{"compound": "SrFe3O(PO4)3(001)", "space_group": "#11", "system": "O-terminated, with O and P beneath, from the bulk band edges", "method": "HSE06 hybrid DFT", "surface ionization potential (IP) [eV]": 8.69}
{"compound": "Ga5Sb3N7As", "space_group": "#156", "method": "rVV10", "E_form [eV/atom]": 0.12}
{"compound": "Ga4SnSe7", "space_group": "#7", "method": "revPBE+D3", "remark": "D3 may have made this false", "V/N [Å^3/atom]": 25.8, "experiment": "volume = 26.25 Å³/atom (293 K, diffraction)"}
{"compound": "LaAu3Al2", "space_group": "#63", "method": "r2SCAN meta-GGA", "lightness (L*)": 77, "redness (a*)": 0.00, "b* (CIELAB color)": 2, "CIELAB chroma C*": 2}
{"compound": "MnAu2", "space_group": "#63", "method": "r2SCAN meta-GGA", "V/N [Å^3/atom]": 16.8}
{"compound": "Y2Co2Ru", "space_group": "#15", "method": "r2SCAN meta-GGA", "plasma energy [eV]": 2.49, "root-mean-square Fermi velocity [×10⁵ m/s]": 2.93, "ρλ [×10⁻¹⁶ Ω m²]": 25.7, "lowest plasma frequency ωp [eV]": 2.33, "maximum Drude plasma frequency [eV]": 2.60, "best-axis ρλ [×10⁻¹⁶ Ω m²]": 21.6}
{"compound": "antiperovskite Sr3BiN (110) on top of cubic SrF2 (111), lattice match 2", "method": "r2SCAN+rVV10", "work of separation W_sep [J m⁻²]": 0.333, "shortest film–substrate distance [angstrom]": 2.44, "interfacial dipole [eV]": 0.253}
{"compound": "InRhIrO6", "space_group": "P-31c", "method": "r2SCAN meta-GGA", "calculated band gap of the insulating spin channel [eV]": 1.80}